First-principles data

According to DFT (r2SCAN), WNiPt (Pnma) has a V/N of 13.7 Å³/atom.

According to DFT (r2SCAN), rhombohedral HfAg2Zn9 (R-3m) has a V/N of 15.1 Å³/atom.

At the hybrid DFT (HSE06) level, hexagonal HfPt2Ga (P63/mmc) shows a V/N of 17.0 Å³/atom.

According to vdW-DF2, tetragonal TiNbCu (P4/nmm) has a V/N of 16.7 Å³/atom.

According to SevenNet-l3i5 (machine-learned potential), TaNbC (Fmmm) has a V/N of 13.2 Å³/atom.

At the DFT (r2SCAN) level, triclinic Ni4Pt7Al (P-1) shows a V/N of 13.8 Å³/atom.

At the DFT (r2SCAN) level, hexagonal Ti3Al3C5 (P63/mmc) shows a V/N of 10.6 Å³/atom.

At the r²SCAN+rVV10 level, IrSbTe4 (P-1) shows a V/N of 28.1 Å³/atom.

According to BEEF-vdW, orthorhombic Ag2CdGeS2Te2 (Fmm2) has a V/N of 29.0 Å³/atom.

At the DFT (r2SCAN) level, hexagonal Ti3Fe3Ge2Si (P-62m) shows a V/N of 13.7 Å³/atom.

According to MACE-MPA-0 (machine-learned potential), Ta3Mo4 (R3m) has a V/N of 16.7 Å³/atom.

According to PET-MAD-S 1.6 (machine-learned potential), orthorhombic Ta2Ag (Fmmm) (remark: doubtful: it relaxed to a cell whose proportions differ from the given one's by over 8%) has a V/N of 17.7 Å³/atom.

According to DFT (r2SCAN), Hf3CuN (Cmcm) has a V/N of 15.8 Å³/atom.

At the DFT (r2SCAN) level, orthorhombic TiVGe2 (Pmm2) (+1.5% (100) biaxial strain) shows a V/N of 15.3 Å³/atom.

At the r²SCAN+rVV10 level, monoclinic In2GeSe2 (P21/m) shows a V/N of 29.3 Å³/atom.

According to hybrid DFT (HSE06), rhombohedral Ga2Al2B3As7 (R3m) (+3% (0001) biaxial strain) has a V/N of 19.7 Å³/atom.

According to hybrid DFT (HSE06), trigonal BaZnPH (P3m1) has a V/N of 19.5 Å³/atom.

According to r²SCAN+U, rhombohedral MnReF6 (R-3) has a V/N of 14.2 Å³/atom.

According to r²SCAN+rVV10, Ni3In (P63/mmc) (-1.6% uniaxial strain along [1-100]) has a V/N of 12.4 Å³/atom.

According to DFT-PBEsol, La4PSe3 (I4/mmm) (+1.5% biaxial strain in the (001) plane) has a V/N of 27.8 Å³/atom.

According to DFT (r2SCAN), monoclinic Zr2CoBi (P21/m) has a V/N of 21.0 Å³/atom.

According to DFT (r2SCAN), O'3-NaNiO2 (-1.5% (001) biaxial strain) has a V/N of 9.5 Å³/atom. Experimentally, unstrained NaNiO2 (C2/m) has a volume of 9.98 Å³/atom (diffraction).

According to DFT (r2SCAN), orthorhombic Ag2ZnRuO4 (Pmma) has a V/N of 12.8 Å³/atom.

At the DFT (r2SCAN) level, monoclinic FeTe2 (C2/m) shows a V/N of 25.4 Å³/atom. Experiment gives FeTe2 (Pnnm) a volume of 21.44 Å³/atom (diffraction).